hexagonal Ti5Si3: theory against experiment

### Poisson's ratio
| source | value | notes |
|---|---|---|
| PBEsol | 0.227 | calculated |
| vdW-DF3-opt2 | 0.231 | calculated |
| HSE06+D3 | 0.211 | calculated |
| r2SCAN+rVV10 | 0.219 | calculated |
| PBE | 0.225 | calculated |
| OFR2 | 0.225 | calculated |
| LAK | 0.213 | calculated |
| PBE0 | 0.217 | calculated |
| MS2 | 0.218 | calculated |
| r2SCAN | 0.219 | calculated |
| HSE06 | 0.215 | calculated |
| LDA | 0.233 | calculated |
| HSEsol | 0.216 | calculated |
| BLYP | 0.235 | calculated |
| measured | 0.22 | hexagonal D88 (Mn5Si3 type), single crystal, derived from measured single-crystal elastic constants |

### Resistivity at 300 K
| source | value | notes |
|---|---|---|
| phonons alone in r2SCAN, at 300 K | 46.46 μΩ cm | calculated |
| r2SCAN | 46 μΩ cm | calculated |
| measured | 50 μΩ cm | hexagonal, 293 K |

### C12
| source | value | notes |
|---|---|---|
| HSEsol | 128 GPa | calculated |
| HSE06 | 122 GPa | calculated |
| revPBE+D3 | 126 GPa | calculated |
| LDA | 127 GPa | calculated |
| r2SCAN+rVV10 | 119 GPa | calculated |
| RPBE | 104 GPa | calculated |
| PBE | 111 GPa | calculated |
| rVV10 | 112 GPa | calculated |
| BLYP | 99 GPa | calculated |
| PBE0 | 129 GPa | calculated |
| revPBE | 106 GPa | calculated |
| optB88-vdW | 112 GPa | calculated |
| PBEsol | 119 GPa | calculated |
| r2SCAN | 116 GPa | calculated |
| measured | 106 GPa | single crystal, rectangular parallelepiped resonance |

### Bulk modulus
| source | value | notes |
|---|---|---|
| HSE06+D3 | 175 GPa | calculated |
| PBEsol | 150 GPa | calculated |
| revPBE+D3 | 160 GPa | calculated |
| HSEsol | 165 GPa | calculated |
| the RPA on the bulk modulus (on r2SCAN's orbitals) | 141 GPa | calculated |
| r2SCAN | 148 GPa | calculated |
| revTPSS | 151 GPa | calculated |
| LDA | 157 GPa | calculated |
| PBE | 140 GPa | calculated |
| BLYP | 124 GPa | calculated |
| BEEF-vdW | 143 GPa | calculated |
| HSE06 | 157 GPa | calculated |
| PBE0 | 159 GPa | calculated |
| vdW-DF-cx | 147 GPa | calculated |
| measured | 140 GPa | single crystal, Hill average of elastic constants measured by resonance |

### C13
| source | value | notes |
|---|---|---|
| vdW-DF-cx | 56.8 GPa | calculated |
| r2SCAN | 54.6 GPa | calculated |
| OFR2 | 56.2 GPa | calculated |
| revTPSS | 55.9 GPa | calculated |
| PBE0 | 56 GPa | calculated |
| LDA | 63.8 GPa | calculated |
| HSE06 | 56 GPa | calculated |
| RPBE | 49.6 GPa | calculated |
| PBE | 53.7 GPa | calculated |
| vdW-DF3-opt2 | 56.9 GPa | calculated |
| PBE+D3 | 58 GPa | calculated |
| optB88-vdW | 55.3 GPa | calculated |
| LAK | 54.2 GPa | calculated |
| PBEsol | 58.5 GPa | calculated |
| measured | 53 GPa | - |

### Lattice thermal conductivity at 300 K
| source | value | notes |
|---|---|---|
| r2SCAN | 16 W/(m K) | calculated |
| measured | 15.2 W/(m K) | thermal conductivity, 298 K |

### Band gap
| source | value | notes |
|---|---|---|
| AM05 | 0.00 eV | calculated |
| r2SCAN+rVV10 | 0.00 eV | calculated |
| PBE+rVV10L | 0.00 eV | calculated |
| HSE06 | 0.00 eV | calculated |
| optB86b-vdW | 0.00 eV | calculated |
| WC | 0.00 eV | calculated |
| LDA | 0.00 eV | calculated |
| LAK | 0.00 eV | calculated |
| mBEEF | 0.00 eV | calculated |
| PBE | 0.00 eV | calculated |
| r2SCAN | 0.00 eV | calculated |
| rSCAN | 0.00 eV | calculated |
| PBEsol | 0.00 eV | calculated |
| measured | 0 eV | metallic, no gap |

### Heat capacity at 300 K
| source | value | notes |
|---|---|---|
| r2SCAN | 177.6 J/(K mol Ti5Si3) | calculated |
| a learned potential, quasi-harmonic to first order, at constant pressure, without any electrons' part, on a structure that the potential relaxed and DFT didn't | 174.4 J/(K mol Ti5Si3) | calculated |
| measured | 187 J/(mol K) | heat capacity, 298.15 K |

### C33
| source | value | notes |
|---|---|---|
| PBEsol | 284 GPa | calculated |
| LDA | 293 GPa | calculated |
| vdW-DF2 | 236 GPa | calculated |
| HSE06 | 314 GPa | calculated |
| PBE | 268 GPa | calculated |
| OFR2 | 287 GPa | calculated |
| r2SCAN | 284 GPa | calculated |
| vdW-DF-cx | 282 GPa | calculated |
| PBE0 | 320 GPa | calculated |
| B3LYP | 278 GPa | calculated |
| AM05 | 289 GPa | calculated |
| revPBE+D3 | 310 GPa | calculated |
| optB86b-vdW | 275 GPa | calculated |
| optB88-vdW | 263 GPa | calculated |
| measured | 268 GPa | hexagonal Ti5Si3, 298 K |

### C44
| source | value | notes |
|---|---|---|
| r2SCAN | 102 GPa | calculated |
| HSE06+D3 | 125 GPa | calculated |
| B3LYP | 96.6 GPa | calculated |
| r2SCAN+D3 | 107 GPa | calculated |
| LDA | 102 GPa | calculated |
| BEEF-vdW | 94.6 GPa | calculated |
| PBE | 92.8 GPa | calculated |
| PBE0 | 114 GPa | calculated |
| revPBE+D3 | 111 GPa | calculated |
| HSE06 | 110 GPa | calculated |
| PBEsol | 99.3 GPa | calculated |
| r2SCANh | 110 GPa | calculated |
| OFR2 | 98.7 GPa | calculated |
| revTPSS | 102 GPa | calculated |
| measured | 93 GPa | hexagonal Ti5Si3, 298 K |